## ZrCoAs (F-43m)
AM05 results
bulk modulus B: 169 GPa

## tetragonal AlB2N2P (I-4m2, No. 119), -2.4% (001) biaxial strain
GGA-PBEsol results
bulk modulus B: 245 GPa

## ReAlGe (I4mm)
r²SCAN results
bulk modulus B: 207 GPa

## cubic Sn2Ir (Fm-3m, No. 225)
PET-OMAD-S (machine-learned potential) results
bulk modulus B: 120 GPa

## MgCuSn (F-43m)
GGA-PBEsol results
bulk modulus B: 72 GPa

## orthorhombic RbSi3As3 (Pmn21, No. 31)
r²SCAN results
bulk modulus B: 28 GPa

## AlBNAs (R3m), -2% uniaxial strain along [0001]
GGA-PBEsol results
bulk modulus B: 162 GPa

## rock-salt SrO (Fm-3m)
PBE+D3(BJ) results
bulk modulus B: 90 GPa
measured: bulk modulus 91 GPa (powder, high-pressure X-ray diffraction)

## tetragonal AlIn2P2As (I-4m2, No. 119)
PET-OMAD-S (machine-learned potential) results
bulk modulus B: 66 GPa

## IrCuAl2 (P4/mmm)
GGA-PBEsol results
bulk modulus B: 187 GPa

## tetragonal VZrN (P4/nmm, No. 129)
r²SCAN results
bulk modulus B: 232 GPa

## tetragonal NbSiC2 (P-4m2, No. 115)
GGA-PBEsol results
bulk modulus B: 197 GPa

## rock-salt lithium iodide
GGA-PBEsol results
bulk modulus B: 23 GPa
measured: bulk modulus 17.1 GPa (NaCl structure, 298 K, adiabatic)

## Ca2Sb (I4/mmm)
r2SCAN+rVV10 results
bulk modulus B: 39 GPa

## ZnSiN2 (R3m), -1.5% biaxial strain in the (0001) plane
GGA-PBEsol results
bulk modulus B: 203 GPa

## rhombohedral BiRbSe2 (R-3m, No. 166)
r2SCAN+rVV10 results
bulk modulus B: 38 GPa